Simulation summary

TlCr4VS8 [Cm] by r2SCAN shifted to the HSE06 gap -> refractive index nb at 589 nm 3.61, RI at 589 nm (vibration direction 32° from a) 3.15, principal index of refraction at λ = 589 nm with vibration direction 47° from c 3.35
Ba2InMoO6 [R-3m] by r2SCAN+U -> n(Ba 5p) per atom summed over filled states 5.9, Ba 5p-band center vs. VBM (occupied states) -12.61 eV, n(In 5s) per atom summed over filled states 0.5, In 5s-band center vs. VBM (occupied states) -6.97 eV, n(In 5p) per atom summed over filled states 0.7, In 5p-band center vs. VBM (occupied states) -4.93 eV
Sc2InAlN4 [Pm], under uniaxial strain of -1% in the [010] direction by mBJ -> computed minimum direct band gap 3.072 eV
ZrNb3O6 [R-3] by hybrid DFT (HSE06) -> computed smallest direct band-gap energy Eg,dir 2.18 eV
columbite cobalt niobate, (110)-oriented surface, top layer O, then O and CoNb, from the bulk band edges by r2SCAN+U -> surface IP 6.60 eV
Mo (molybdenum) [Fm-3m] by PBEsol+SOC -> density of states N(E) averaged over approximately EF ± 0.2 eV 1.246 states/eV per atom, avg. Fermi velocity vF 5.467 10⁵ m/s, E − E_bcc 433.9 meV atom⁻¹
Sn3Sb2As [I4/mmm] by r2SCAN+rVV10 -> computed band gap in the presence of spin-orbit coupling 0.00 eV
CsPuH2Br8 [P-1] by r2SCAN+rVV10 shifted to the HSE06 gap -> RI (long-wavelength limit) 2.07, electronic contribution to the dielectric constant 4.28, optical constant n at 589 nm 2.03, long-wavelength birefringence 0.102, optical anisotropy Δn (589 nm) 0.108, threshold energy for direct absorption of 1 per micrometer 1.67 eV
C6H6N4O4 [P-1] by r2SCAN+rVV10 -> n(C 2p) per atom summed over filled states 2.5, C 2p-band center vs. VBM (occupied states) -5.47 eV, n(H 1s) per atom summed over filled states 0.5, H 1s-band center vs. VBM (occupied states) -7.16 eV, n(O 2p) per atom summed over filled states 4.4, O 2p-band center vs. VBM (occupied states) -3.90 eV
Sb2Se3 (antimony selenide) [P2_1/m] by r2SCAN+rVV10 (remark: doubtful: it relaxed to a cell whose proportions differ from the given one's by over 8%) -> volume 28.3 Å^3/atom; vs experimental value: Sb2Se3 (Pnma): volume = 26.92 Å³/atom (diffraction)
RuBi2O6 [C2/m], biaxial ε∥ = -1.6%, (100) plane by DFT (r2SCAN) -> density of states N(E) averaged over approximately EF ± 0.4 eV 0.297 states/eV per atom, E_strain 5.599 meV atom⁻¹, ⟨σ∥⟩ (tension positive) -4.101 GPa
CoSn4 [P3_121] by DFT (r2SCAN) -> computed band gap in the presence of spin-orbit coupling 0.00 eV
LiAg2Ga3O6 [C2/m] by SevenNet-l3i5 (machine-learned potential) -> elastic Debye temperature θD 366.6 K
C7H11ClN2O2S [P-1] by r2SCAN+rVV10 shifted to the HSE06 gap -> RI (long-wavelength limit) 1.75, electronic contribution to the dielectric constant 3.07, optical constant n at 589 nm 1.79, long-wavelength birefringence 0.312, optical anisotropy Δn (589 nm) 0.356, Abbe number Vd 24
La4AuPS2 [P2/m] by r2SCAN+rVV10 -> shear modulus G 31.2 GPa, elastic modulus 82.5 GPa, Poisson's ratio 0.32, mass density 6.53 g/cm3, modulus of hydrostatic compression 76.7 GPa, Ranganathan–Ostoja-Starzewski anisotropy index 0.93
Pt2PdSi [Pnma], (011) surface by DFT (r2SCAN) (remark: on (011), O next to Si, H to Pt) -> H2O dissociation barrier relative to the adsorbed molecule at the r2SCAN level 0.43 eV, r2SCAN TS energy for H2O dissociation relative to the gas-phase molecule and clean surface -0.022 eV
Ag2ZnSiTe4 [I-4], temperature: 300, mass of: Si, mass: 118.7 by Boltzmann equation in r2SCAN, with Si's mass set to 118.7 -> directionally averaged κL at 300 K from the r2SCAN phonon BTE with one element's mass altered 1.34 W/m·K, maximum directional κL at 300 K from the r2SCAN phonon Boltzmann transport equation with one element's mass modified 1.36 W/m·K, lattice thermal conductivity along the least conductive direction at 300 K (BTE, r2SCAN, one element's atomic mass modified) 1.31 W/m·K, lattice thermal conductivity anisotropy κ_max/κ_min at 300 K with one element's mass changed (BTE, r2SCAN) 1.04, isotopically pure average lattice thermal conductivity at 300 K (r2SCAN, BTE, one element's mass changed) 1.35 W/m·K, mean phonon Γ/ω at 300 K (r2SCAN BTE, atomic mass of one species altered) 3.87 %
CaPdAu [Imma] by DFT (r2SCAN) -> Bader volume averaged over Ca sites 14.0 Å³, Bader volume averaged over Pd sites 21.6 Å³, Bader volume averaged over Au sites 24.1 Å³
Si31.5Al8.4O29.5N30.7 glass by r2SCAN+rVV10 (remark: a learned potential made the glass) -> glass-limit thermal conductivity at 300 K from Cahill's formula 1.4 W/m·K, Cahill-Pohl minimum thermal conductivity at high temperature 2.0 W/m·K, longitudinal sound speed cL 8.60 km s⁻¹, shear-wave velocity VS 4.93 km s⁻¹
V3Cr2Ru3 [Immm] by DFT (r2SCAN) -> electric field gradient Vzz at Cr 0.92 ×10²¹ V/m², asymmetry parameter η of the Cr EFG tensor 0.07, abs(CQ) for Cr 3.34 MHz, Cr NQR frequency ν_NQR (highest line) 1.67 MHz
Hf2TiNi4As4 [Pm] by DFT (r2SCAN) -> elastic stiffness C46 3.4 GPa
Rb2InGaBr6 [Fm-3m] by r2SCAN+rVV10 -> energy above hull (E_hull) 76 meV atom⁻¹, cohesive energy per atom 2.94 eV/atom, mass density 4.08 g/cm3
Sc2RuGe2 [P4/mbm] by DFT (r2SCAN) -> average QTAIM charge of Sc 1.54 e, average QTAIM charge of Ru -0.90 e, average QTAIM charge of Ge -1.09 e
Si37.2Mg5.6O11.4N45.7 glass by r2SCAN+rVV10 (remark: a learned potential made the glass) -> ρ 2.92 g/cm3